Crystal, Symmetry, Theory, Electronic heat capacity coefficient [mJ/(mol K²)], experimental value
rhombohedral Nb, R-3m, PBEsol+DMFT, 3.873, Nb (Im-3m): Sommerfeld coefficient = 7.7 mJ/(mol K²)
cubic TbFe4Au, F-43m, PBEsol+DMFT, 183.36, -
rhombohedral Co3IrGeSi3, R3, PBEsol+DMFT, 3.872, -
triclinic Cu2C3S3, P-1, PBEsol+DMFT, 4.704, -
orthorhombic YMn2B6, Immm, PBEsol+DMFT, 25.020, -
trigonal Ti6O, P-31m, PBEsol+DMFT, 13.531, -
tetragonal CaCoSi, P4/nmm, PBEsol+DMFT, 5.205, -
VB, Pnma, PBEsol+DMFT, 1.546, -
tetragonal TaCo4Al3, P4/mmm, PBEsol+DMFT, 8.968, -
cubic IrPdHf2, Fm-3m, PBEsol+DMFT, 7.340, -
orthorhombic NbAs, Cmcm, PBEsol+DMFT, 2.218, "NbAs (I41md): Sommerfeld coefficient = 0.09 mJ/(mol K²) (below 7 K, by thermal relaxation calorimetry, on three single crystals together)"
hexagonal HfRuGe, P-6m2, PBEsol+DMFT, 5.028, -